Calculated properties

Calculations on Mo14NbSc [Cmmm] with DFT (r2SCAN) yield an interband contribution to ε2 at 3 eV of 23 and an interband contribution to ε2 at 5 eV of 17.
With PET-MAD-S 1.6 (machine-learned potential), we obtain for Ga3BP4 [R3m] (+2% uniaxial strain along [0001], other dimensions held) a strain energy of 4.773 meV per atom and a uniaxial stress (+ tensile, − compressive) of 4.211 GPa.
With r2SCAN+rVV10, we obtain for amorphous C57H25Si18 at 2.700 g/cm³ (remark: a learned potential made the glass; the glass is under strong stress; this method failed its lab check; its conductivities tend to be low) an Allen-Feldman thermal conductivity at 300 K of 1.15 W/mK and a thermal diffusivity D at T = 300 K of 0.542 mm²/s.
Calculations on MoFeBiYO7(1 1 -1) surface [Cc] with r2SCAN+rVV10 yield a surface energy of 0.91 J/m².
Calculations on Ga2AuPdBa [P4/nmm] with DFT (r2SCAN) yield a total DOS at the Fermi energy calculated with SOC of 0.41 per eV per atom.
Calculations on amorphous Ge36Te39S25 with r2SCAN+rVV10 (remark: a learned potential made the glass) yield a mean Born effective charge of germanium of 2.27 e, a mean Born effective charge of sulfur of -2.00 e and a mean Born effective charge of tellurium of -0.84 e.
With r2SCAN+rVV10, we obtain for C14H11F2N3S [P-1] a ΔHf of -0.09 eV atom⁻¹.
Calculations on Pd4Sr2Sb3 [Cmce] with DFT (r2SCAN) yield a Re(ε) at 633 nm of -2.6 and an imaginary dielectric function ε2(633 nm) of 11.
Calculations on MoTlHCl6 [P1] with r2SCAN+U+rVV10 shifted to the HSE06 gap yield a calculated absorption onset relative to the band gap of 0.62 eV, a direct optical absorption onset E_onset at 10 μm⁻¹ of 2.41 eV, a linear absorption coefficient (direct transitions, 589 nm) of 0.44 per μm and a photovoltaic efficiency limit of a 0.5 μm film from direct optical transitions of 16.2 %.
With DFT (r2SCAN), we obtain for CaRhSn2 [Cmcm] an electric field gradient (EFG) Vzz at calcium nuclei of -2.49 ×10²¹ V/m², an EFG asymmetry (Ca) of 0.85, a magnitude of the Ca quadrupole coupling constant of 2.46 MHz, a highest NQR transition frequency for Ca of 0.486 MHz, an electric field gradient (EFG) Vzz at rhodium nuclei of -4.23 ×10²¹ V/m² and an EFG asymmetry (Rh) of 0.72.
Calculations on Sn2SrTe3 [Pmc2_1] with r2SCAN+rVV10 yield an electric field gradient (EFG) Vzz at strontium nuclei of 3.31 ×10²¹ V/m², an EFG asymmetry (Sr) of 0.46, a magnitude of the Sr quadrupole coupling constant of 24.4 MHz and a highest NQR transition frequency for Sr of 4.00 MHz.
Calculations on Au5Ta [C2/m] with DFT (r2SCAN) yield a V/N of 17.6 Å³ per atom.
With hybrid DFT (HSE06), we obtain for NbTaSrBa3O9 [P3m1] (+1% biaxial strain in the (0001) plane) an εzz (z normal to the (0001) plane) of -1.217 %.
With DFT (r2SCAN), we obtain for Sn4Ni4Sr3 [I-43m] a calculated energy band gap of 0.00 eV.
Calculations on TaLuSe4 [P2/c] with PET-OMat-S (machine-learned potential) (remark: without LO-TO splitting) yield a maximum zone-center phonon frequency (no LO-TO splitting) of 257 1/cm.
Calculations on pyrite-type SnO2 [Pa-3] with DFT (r2SCAN) yield a min. optical phonon freq. at Γ (imag. as negative) of 110.0 1/cm.
With DFT (r2SCAN), we obtain for Ta14WRu [Cmmm] a number of 5d electrons per tantalum atom in filled states of 4.0, a mean energy of the filled tantalum 5d states measured from the Fermi level of -1.87 eV, a number of 5d electrons per tungsten atom in filled states of 5.1, a mean energy of the filled tungsten 5d states measured from the Fermi level of -2.02 eV, a number of 4d electrons per ruthenium atom in filled states of 7.2 and a mean energy of the filled ruthenium 4d states measured from the Fermi level of -2.83 eV.
Calculations on Cs2Se2S [Pmc2_1] with DFT (r2SCAN) yield a ΔHf of -0.99 eV atom⁻¹.
With hybrid DFT (HSE06), we obtain for AgCu2SbSe4 [I-42m] a calculated smallest direct gap of 0.28 eV.
With r2SCAN+rVV10, we obtain for C14H14N4S4 [C2/c] an effective mass of holes at 5° to the c-axis of 5.5 mₑ and a mh* (∥ b) of 6.8 mₑ.
With DFT (r2SCAN), we obtain for NiBaP [Cmce] a CIELAB lightness of 69, a CIELAB a* (+ red, − green) of 7, a CIELAB b* of 7 and a C* value in CIELAB color space of 10.
Calculations on δ′-Ti2N [I41/amd] with WC yield a calculated energy band gap of 0.00 eV.
With r2SCAN + spin-orbit coupling, we obtain for OsGdRa2O6 [Fm-3m] an O orbital magnetic moment (spin quantization axis along c) of 0.007 μ_B.
With DFT (r2SCAN), we obtain for Ga4Zn3PdBa2 [P-4m2] a mass per unit volume of 6.50 g/cc.
Calculations on PdPbCl4 [I-4m2] with r2SCAN+rVV10 yield a ΔHf of -1.02 eV atom⁻¹.
With r2SCAN with HSE06 band edges, we obtain for chlorine substituting for oxygen in Sn3O4 [P4_2/mbc] (site 8g at 0.33 0.83 0.25) (remark: further charges may be stable) an ε(+1/−1) − Ev of 1.74 eV and an Ec − ε(+1/−1) of 0.61 eV.
With RPA@r2SCAN, we obtain for Hf2S [P-3m1] a ΔHf of -1.13 eV atom⁻¹.
Calculations on MnGe2I6 [P-31m] with hybrid DFT (HSE06) yield a calculated monolayer band gap of 3.16 eV.
Calculations on Sc6SeS3 [P2_1/m] with DFT (r2SCAN) yield a mass per unit volume of 3.76 g/cc, an E_hull (compound itself excluded from the hull) of 65 meV per atom, an E_coh per atom of 5.15 eV atom⁻¹ and a density of states at the Fermi level of 0.47 per eV per atom.
Calculations on VCrF5 [C2/c] with r2SCAN+U yield a 44 component of the elastic stiffness tensor in Voigt notation of 6.3 GPa, a 55 component of the elastic stiffness tensor in Voigt notation of 74.3 GPa, a 66 component of the elastic stiffness tensor in Voigt notation of 16.1 GPa, a 15 component of the elastic stiffness tensor in Voigt notation of 79.1 GPa, a 25 component of the elastic stiffness tensor in Voigt notation of -31.1 GPa and a 35 component of the elastic stiffness tensor in Voigt notation of -17.3 GPa.
With r2SCAN+D3(BJ), we obtain for Bi6Te3S5 [Cm] a mean interatomic distance between tellurium and its 3 nearest neighbouring atoms of 3.050 Å and a mean interatomic distance between sulfur and its 3 nearest neighbouring atoms of 2.817 Å.
Calculations on MoVO5 [P4/n] with hybrid DFT (HSE06) yield a calculated smallest direct gap of 3.06 eV. As measured, it has a band gap of 1.6 eV (photoacoustic spectroscopy).